Computed values

When RuPS [No. 14] is calculated with HSE06, the calculated E_gap is 2.1 eV.

Experimentally, Ba0.5Sr0.5MoO4 (alloy, I41/a) has a band gap of 4.71 eV (nanostructure, UV-visible absorption). We ran HSE06 on ordered Ba0.5Sr0.5MoO4 [No. 82] and found that its calculated E_gap is 5.5 eV.

We ran r²SCAN on Mo3Hf2Ge [No. 194] and found that its calculated E_gap is 0.0 eV.

When AlScSr2O5 [No. 46] is calculated with HSE06, the calculated E_gap is 4.9 eV.

When Th2SrI6 [No. 164] is calculated with r²SCAN+rVV10, the calculated E_gap is 0.4 eV.

In the lab, MnNiO3 (rhombohedral, R-3) shows a band gap of 2.2 eV (nanostructure, UV-visible absorption). When MnNiO3 [No. 161] is calculated with r²SCAN+rVV10, the calculated E_gap is 0.4 eV.

We ran PBE on Pt3V [No. 194] and found that its calculated E_gap is 0.0 eV.

We ran HSE06 on Al3PSe3 [No. 8] and found that its calculated E_gap is 1.8 eV.

When RbYS2 (R-3m) is measured, the band gap is 4.04 eV (doped, band edge in photoluminescence excitation). We ran rVV10 on RbYS2 [R-3m] and found that its calculated E_gap is 2.2 eV.

We ran r²SCAN on Pd3Th [No. 221] and found that its calculated E_gap is 0.0 eV.

We ran HSE06 on NaTl2RhF6 [Fm-3m] and found that its calculated E_gap is 4.0 eV.

We ran HSE06@PBE on a (100)-oriented ordered AlP0.6As0.4 surface [No. 44] (thickness t = 5.9 Å) and found that its calculated E_gap is 1.0 eV.

When Cd2As3Cl [No. 15] is calculated with HSE06, the calculated E_gap is 1.5 eV.

In the lab, Pb2P2S6 (P21/c) shows a band gap of 2.46 eV (monoclinic). We ran HSE06 on lead hexathiohypodiphosphate [No. 14] and found that its calculated E_gap is 2.9 eV.

When GaLiRb2F6 [No. 225] is calculated with HSE06, the calculated E_gap is 9.0 eV.

When K2TlH3S3 [R3] is calculated with HSE06, the calculated E_gap is 3.4 eV.